Task: estimate the r²SCAN+rVV10 with HSE06 band edges result for I41/amd CaCrO4(110)/Pmn21 Cu2HgSiS4(110).
Answer: barrier height for holes going from CaCrO4 to Cu2HgSiS4 -2.53 eV and barrier height for electrons going from Cu2HgSiS4 to CaCrO4 -0.614 eV

Q: What does DFT-r2SCAN give for Sr2PdPtCd6 in Amm2 (remark: doubtful)?
A: The D(E) averaged from about 0.2 eV below to about 0.2 eV above EF is 0.470 states/eV per atom.

Q: What does DFT-r2SCAN give for thorium nitride fluoride (ThNF) in R-3m, no. 166 (T = 300 K)?
A: The a-axis lattice thermal conductivity of a single 100 nm grain is 6.6 W m⁻¹ K⁻¹, the lattice thermal conductivity κL of an individual 100 nm crystallite along the b axis is 6.6 W m⁻¹ K⁻¹ and the grain-interior phonon thermal conductivity parallel to c at 100 nm grain size is 2.9 W m⁻¹ K⁻¹.

Q: What does r²SCAN+rVV10 give for 1T-platinum disulfide in P-3m1, no. 164 (T = 300 K)?
A: The phononic part of the thermal conductivity is 89 W m⁻¹ K⁻¹, the isotope-pure lattice thermal conductivity (LTC) is 91 W m⁻¹ K⁻¹, the κ_lat (grain size 100 nm) is 30 W m⁻¹ K⁻¹, the lattice thermal diffusivity is 46 mm²/s, the constant-volume heat capacity is 1.94 MJ/(m³ K) and the heat-capacity-weighted anharmonic phonon linewidth as a percentage of frequency is 0.27.
Measurements on PtS2 (P-3m1) find a thermal conductivity of 85.6 W/(m K) (film, 4 nm, in the basal plane, 295 K, optothermal Raman).

Q: What does DFT-HSE06 give for the (100) surface of CdBeS2 in Pmc21 (ending in BeS over CdS, from the bulk band edges)?
A: The conduction band minimum below the vacuum level is 3.52 eV.

Task: estimate the r²SCAN with HSE06 band edges result for the point defect V_Bi in rhombohedral silver bismuth selenide in R-3m, no. 166 (in the growth limit that most favours this defect) (remark: further charges may be stable).
Answer: formation energy for EF in the middle of the band gap 0.37 eV

Task: estimate the r²SCAN+rVV10 result for BaAg2SnTeS3 in P1, no. 1.
Answer: density of states effective mass for electrons 0.31 m_e, conduction-band effective DOS at room temperature 4.2e+18 per cm³, energy separation between the two lowest conduction bands 1.17 eV, hole effective mass mp* 0.47 m_e, m*_DOS,h 0.50 m_e and VB effective density of states at room temperature 8.9e+18 per cm³

Q: What does r²SCAN+rVV10 give for elpasolite Rb2NaCrF6?
A: The calculated bandgap is 3.59 eV.

Q: What does r²SCAN+rVV10 shifted to the HSE06 gap give for Tl3Pm2YSe6 in C2/m, no. 12?
A: The refractive index at 589 nm for light polarized along b is 2.97, the index of refraction along a at a wavelength of 589 nm is 2.97 and the refractive index along c* at a wavelength of 589 nm is 3.05.

Q: What does DFT-r2SCAN give for Ta3Al2C(1 1 0) surface in P4132, no. 213 (remark: on (110), with the saddle 0.76 eV below the gas)?
A: The dissociative adsorption barrier of gas-phase NH3 (r2SCAN) is 0.00 eV.

Q: What does r²SCAN+U+rVV10 give for InCrBr3 in P21/c, no. 14?
A: The E_hull is 3 meV per atom and the density is 4.77 g/cm3.

Q: What does r²SCAN+rVV10 give for Fm-3m TaC(100)/P42/mnm MgH2(100) (remark: this method failed a lab check: work of separation)?
A: The separation work is 1.56 J m⁻².

Q: What does DFT-HSE06 give for BaPbTi2O6 in R3m, no. 160?
A: The calculated bandgap is 3.72 eV.

Q: What does DFT-r2SCAN give for Zr5O2N in C2/c, no. 15?
A: The formation energy from the elements is -1.94 eV per atom.

Q: What does r²SCAN+rVV10 give for FrTl3Br4 in Cmmm?
A: The electron effective mass is 0.43 m_e.

Q: What does DFT-r2SCAN give for NdEuCuS3 in Pnma, no. 62?
A: The formation energy from the elements is -1.91 eV per atom.

Q: What does DFT-r2SCAN give for Sr2ErCu2GaO7 in Ima2, no. 46?
A: The elastic constant C11 is 176 GPa, the elastic constant C12 is 65.7 GPa, the elastic constant C13 is 61.9 GPa, the elastic constant C22 is 236 GPa, the elastic constant C23 is 84.0 GPa and the elastic constant C33 is 266 GPa.

Task: estimate the r²SCAN+rVV10 result for K2CaSnBr6 in R3, no. 146.
Answer: volume per atom 35.1 Å^3/atom

Q: What does r²SCAN with HSE06 band edges give for F vacancy in Ba2InO3F in P4/nmm (in the growth that favours it most) (remark: further charges may be stable)?
A: The charge-state +1 formation energy (EF at the VB maximum) is -1.67 eV, the charge-state 0 formation energy (EF at the VB maximum) is 0.99 eV and the charge-state -1 formation energy (EF at the VB maximum) is 4.27 eV.

Task: estimate the r²SCAN with HSE06 band edges result for the point defect V_S in Lu5GaS9 in P-1, no. 2 (Wyckoff site 2i, x = 0.09, y = 0.98, z = 0.81) (remark: further charges may be stable).
Answer: full width at half maximum of the emission band at room temperature for hole capture at charge +1 0.46 eV

Task: estimate the AM05 result for Hf3Ru4Zn in R-3m, no. 166 (+3% biaxial (0001) strain at constant perpendicular cell length).
Answer: D(E) averaged from about 0.2 eV below to about 0.2 eV above EF 0.554 states/eV per atom

Task: estimate the DFT-r2SCAN result for YBiO4 in C2/c, no. 15 (T = 300 K).
Answer: frequency at 50% cumulative lattice thermal conductivity 58 1/cm and frequency at 90% cumulative lattice thermal conductivity 251 1/cm

Q: What does r²SCAN+rVV10 give for TlInBr4 in P2/c, no. 13?
A: The number of electrons in occupied 6s states per Tl atom is 2.0, the Tl 6s-band center vs. VBM (occupied states) is -2.98 eV, the number of electrons in occupied 6p states per Tl atom is 0.8, the number of electrons in occupied 5s states per In atom is 0.9, the In 5s-band center vs. VBM (occupied states) is -5.84 eV and the number of electrons in occupied 5p states per In atom is 1.4.

Task: estimate the DFT-r2SCAN result for Ti5CoZn4 in P4/mmm, no. 123.
Answer: density 6.318 g/cm3, mean NN distance 2.663 angstrom, lattice constant a 3.059 angstrom, cell length c 15.72 angstrom and mean first-shell distance at the Ti site 2.761 angstrom

Q: What does r²SCAN+rVV10 shifted to the HSE06 gap give for CeYH2Cl4 in P-6m2, no. 187?
A: The index of refraction at 589 nm for light polarized perpendicular to the c-axis is 1.87 and the refractive index n in the crystallographic c direction at λ = 589 nm is 1.75.

Q: What does DFT-HSE06 give for MoRu5Si4 in P4/mmm, no. 123 (remark: doubtful)?
A: The D(E) averaged from about 0.2 eV below to about 0.2 eV above EF is 0.212 states/eV per atom.

Q: What does DFT-r2SCAN give for L21 Cu2MnAl(1 0 0) surface (terminated by half a layer of Cu, with MnAl beneath)?
A: The sphere-integrated magnetisation of the outermost manganese atoms is 3.88 μB.

Q: What does r²SCAN+rVV10 with HSE06 band edges give for the point defect Zr_La in alpha-lanthanum sesquisulfide (direct coordinates 0.26 0.25 0.96, Wyckoff symbol 4c)?
A: The (1+/0) level relative to the valence band maximum is 1.71 eV and the (1+/0) level's depth below the conduction band minimum is 0.02 eV.

Task: estimate the DFT-r2SCAN result for Zr2AgH3 in P4/mmm, no. 123.
Answer: density 6.98 g/cm3, energy above the convex hull of competing phases 27 meV per atom, E_coh per atom 4.01 eV per atom and electronic DOS g(EF) 0.34 per eV per atom

Task: estimate the r²SCAN with HSE06 band edges result for the Mo–CdSe(0001) interface (remark: this method failed a lab check: a barrier's change between two contacts on one III–V crystal; this method failed a lab check: a barrier's change between two nitrides or other such compounds on Si or Ge).
Answer: Schottky barrier to the conduction band -0.404 eV and Schottky barrier to the valence band 1.82 eV

Q: What does r²SCAN+SOC give for SrZnGa2Sn in Imm2, no. 44?
A: The D(E) averaged from about 0.2 eV below to about 0.2 eV above EF is 0.189 states/eV per atom.

Q: What does DFT-r2SCAN give for La4AmN5 in I4, no. 79?
A: The formation energy from the elements is -1.45 eV per atom.